formula & symmetry & case & method & remark & result & measured \\
\hline
WCo & Pmma & +0.75% isotropic strain within the (001) plane & TASK & - & density of states within about 0.2 eV of the Fermi energy 0.805 states/eV per atom; average electron speed at the Fermi level 4.055 10⁵ m/s & - \\
SrAg2Sn3 & P6/mmm & - & PBEsol & - & density of states within about 0.2 eV of the Fermi energy 0.405 states/eV per atom; shear modulus (VRH average) 11.37 GPa; Hill-averaged Young's modulus 31.96 GPa; elastic stiffness constant C11 64.35 GPa; elastic stiffness constant C12 48.49 GPa; elastic stiffness constant C13 42.82 GPa & - \\
Pt7Au2 & P-31m & - & PBEsol & - & density of states within about 0.2 eV of the Fermi energy 1.338 states/eV per atom & - \\
Ba2CuO3 & Immm & -1.6% isotropic strain within the (001) plane & LDA & - & density of states within about 0.2 eV of the Fermi energy 0.120 states/eV per atom & - \\
BaAg2AlSe4 & I-42m & - & PBEsol & - & density of states within about 0.2 eV of the Fermi energy 0.359 states/eV per atom & - \\
Ga5N4Sb & R3m & - & r2SCAN & - & density of states within about 0.2 eV of the Fermi energy 0.103 states/eV per atom & - \\
tantalum hemicarbide & R-3m & - & HSE06 & - & density of states within about 0.2 eV of the Fermi energy 0.437 states/eV per atom; average electron speed at the Fermi level 4.536 10⁵ m/s & - \\
AgCoZnGa & F-43m & with the lattice vectors of IrCoZnGa & PBEsol & - & density of states within about 0.2 eV of the Fermi energy 0.587 states/eV per atom; average electron speed at the Fermi level 5.169 10⁵ m/s; spin polarisation near the Fermi level -18.78 %; largest local spin magnetic moment μ_spin 0.411 μB & - \\
Cu2Ag5 & C2/m & - & r2SCAN & - & density of states within about 0.2 eV of the Fermi energy 0.268 states/eV per atom & - \\
Zr2TiPt & P4/mmm & with the lattice vectors of Zr2TiNi & PBEsol & - & density of states within about 0.2 eV of the Fermi energy 0.886 states/eV per atom; average electron speed at the Fermi level 3.129 10⁵ m/s & - \\
VCo & Pm-3m & - & PBEsol & - & density of states within about 0.2 eV of the Fermi energy 1.076 states/eV per atom; average electron speed at the Fermi level 2.614 10⁵ m/s; spin polarisation near the Fermi level 67.80 %; largest local spin magnetic moment μ_spin 1.217 μB & - \\
V4Mo(0001) surface & R-3m & 17.4 Å thin film & LDA (VWN) & - & density of states within about 0.2 eV of the Fermi energy 1.521 states/eV per atom & - \\
Ni2Cu & P2/m & - & r2SCAN & - & density of states within about 0.2 eV of the Fermi energy 0.902 states/eV per atom; spin polarisation near the Fermi level -64.19 %; largest local spin magnetic moment μ_spin 0.686 μB & - \\
MgNi8 & I4/mmm & - & PBEsol+SOC & - & density of states within about 0.2 eV of the Fermi energy 1.580 states/eV per atom; largest local spin magnetic moment μ_spin 0.491 μB; largest absolute orbital contribution to an atom's magnetic moment 0.040 μB & - \\
Sn3AsTe2 & - & (110) surface slab, thickness t ≈ 12 Å (ordered-cell indices) & PBEsol & doubtful & density of states within about 0.2 eV of the Fermi energy 0.446 states/eV per atom & - \\
Al2SiO & I-42d & - & r2SCAN & - & density of states within about 0.2 eV of the Fermi energy 0.057 states/eV per atom & - \\
LuFeGe2 & Cmcm & - & r²SCAN+rVV10 & - & density of states within about 0.2 eV of the Fermi energy 0.754 states/eV per atom & - \\
Mg3Y3PdCu2(10-10) surface & P-62m & 12.8 Å thin film & v2-sregTM & - & density of states within about 0.2 eV of the Fermi energy 0.962 states/eV per atom & - \\
HfSn2Te6 & P-3m1 & +2% biaxial strain in the (0001) plane & rVV10 & - & density of states within about 0.2 eV of the Fermi energy 0.536 states/eV per atom; strain energy 3.464 meV/atom; average in-plane normal stress (+ tensile, − compressive) 0.793 GPa & - \\
Ti5Cu & Cmmm & - & PBEsol & - & density of states within about 0.2 eV of the Fermi energy 1.491 states/eV per atom; shear modulus (VRH average) 32.31 GPa; Hill-averaged Young's modulus 89.05 GPa; Poisson's ratio (Voigt–Reuss–Hill average) 0.378; speed of sound (longitudinal, polycrystalline) 5.549 km/s; polycrystalline shear wave velocity 2.456 km/s & - \\
Ti3Mo2 & R-3m & - & SOGGA11 & - & density of states within about 0.2 eV of the Fermi energy 1.273 states/eV per atom & - \\
Cu7Ge & Fm-3m & sheared by +1.5% between the [110] and [001] axes & r2SCAN & - & density of states within about 0.2 eV of the Fermi energy 0.256 states/eV per atom; strain energy 0.756 meV/atom; shear stress τ 1.349 GPa & - \\
SrLaAg2Ga2 & P-3m1 & - & HSE06 & - & density of states within about 0.2 eV of the Fermi energy 0.667 states/eV per atom; shear modulus (VRH average) 18.69 GPa; Hill-averaged Young's modulus 49.22 GPa; elastic stiffness constant C11 87.35 GPa; elastic stiffness constant C12 45.12 GPa; elastic stiffness constant C13 26.60 GPa & - \\
SrAu2Ag2 & I4/mmm & - & rev-vdW-DF2 & - & density of states within about 0.2 eV of the Fermi energy 0.373 states/eV per atom & - \\
ordered Mg3In0.5Al0.5 & P4/mmm & - & LDA & - & density of states within about 0.2 eV of the Fermi energy 0.393 states/eV per atom & - \\
LaCu3P2(100) surface & C2/m & 6.6 Å thin film & PBEsol & - & density of states within about 0.2 eV of the Fermi energy 0.414 states/eV per atom & - \\
cubic perovskite strontium ferrate(IV) & Pm-3m & +2% equibiaxial strain in (111), other strain components zero & optPBE-vdW & - & density of states within about 0.2 eV of the Fermi energy 0.244 states/eV per atom; spin polarisation near the Fermi level -28.90 %; largest local spin magnetic moment μ_spin 2.835 μB & unstrained SrFeO3 (cubic perovskite, Pm-3m): ordered moment 2.96 μB (single crystal, for Fe, 2 K, single-crystal neutron diffraction) \\
Sc4S & R-3m & at 2 GPa & HSE06 & - & density of states within about 0.2 eV of the Fermi energy 0.927 states/eV per atom & - \\
CuInSn2O6 & R3 & - & r²SCAN+D3(BJ) & - & density of states within about 0.2 eV of the Fermi energy 0.740 states/eV per atom & - \\
Sr2PtZn & P21/m & - & HISS & - & density of states within about 0.2 eV of the Fermi energy 0.426 states/eV per atom & - \\
BaAgSn(001) surface & P213 & 14.5 Å thin film & r2SCAN & - & density of states within about 0.2 eV of the Fermi energy 0.557 states/eV per atom & - \\
WTi3N4 & Pmm2 & - & optB88-vdW & - & density of states within about 0.2 eV of the Fermi energy 0.441 states/eV per atom; spin polarisation near the Fermi level -28.99 %; largest local spin magnetic moment μ_spin 0.528 μB & - \\